Simulation summary

With r²SCAN+rVV10, we obtain for C19H15N3O3 [P-1] an energy offset between the first and second valence bands of 0.00 eV.
With DFT-PBEsol, we obtain for Zr3Rh3Al2Ga [Amm2] a volume per atom of 16.7 Å³/atom.
Calculations on Ba5Mg4Ag4 [I4/m] with DFT-r2SCAN yield a per-atom electron population of the occupied Ba(5p) states of 6.0, a barium 5p band centre (filled states only, Fermi level at zero) of -14.37 eV, a per-atom electron population of the occupied Ag(4d) states of 9.9 and a silver 4d band centre (filled states only, Fermi level at zero) of -4.92 eV.
Calculations on La6Rh3P [P21/m] with DFT-r2SCAN yield a formation energy from the elements of -0.84 eV/atom.
With HSE06+D3, we obtain for C2H6N10O2 [P-1] (+1% biaxial strain in the (001) plane) a volume per atom of 9.2 Å³/atom. Experimentally, unstrained C2H6N10O2 (P-1) has a volume of 8.73 Å³/atom (153 K, diffraction).
With DFT-r2SCAN, we obtain for ordered Mg0.5Zn0.5Se [Pmn21] a harmonic mean of the directional hole effective masses of 0.526 mₑ.
Calculations on MgCd2O3 [Cmc21] with DFT-HSE06 yield a calculated min. direct gap of 2.26 eV, a calculated band gap in the presence of spin-orbit coupling of 2.25 eV, a D_calc of 5.63 g/cm3 and an energy relative to the most stable decomposition products of 39 meV atom⁻¹.
Calculations on Sc2AuSn [I4/mmm] with DFT-r2SCAN yield an imaginary dielectric function ε2 (interband only) at 3 eV of 13 and an imaginary dielectric function ε2 (interband only) at 5 eV of 11.
Calculations on Rb2TlTaO4 [I-4] with DFT-r2SCAN yield an energy offset between the first and second valence bands of 0.82 eV.
Calculations on RuPd7 [Fm-3m] with DFT-r2SCAN yield an imaginary dielectric function ε2 (interband only) at 0.5 eV of 202, an imaginary dielectric function ε2 (interband only) at 0.75 eV of 128, an imaginary dielectric function ε2 (interband only) at 1 eV of 68, an imaginary dielectric function ε2 (interband only) at 1.25 eV of 47, an imaginary dielectric function ε2 (interband only) at 1.5 eV of 34 and an imaginary dielectric function ε2 (interband only) at 2 eV of 21.
Calculations on LaY2In2 [Cmcm] with DFT-r2SCAN yield a ρλ along the worst axis of 74.8 ×10⁻¹⁶ Ω m².
With r²SCAN with the coupling to phonons, we obtain for Ba3Ga2Ge4 [P-62m] a γ (r2SCAN) of 9.70 mJ/(mol K²).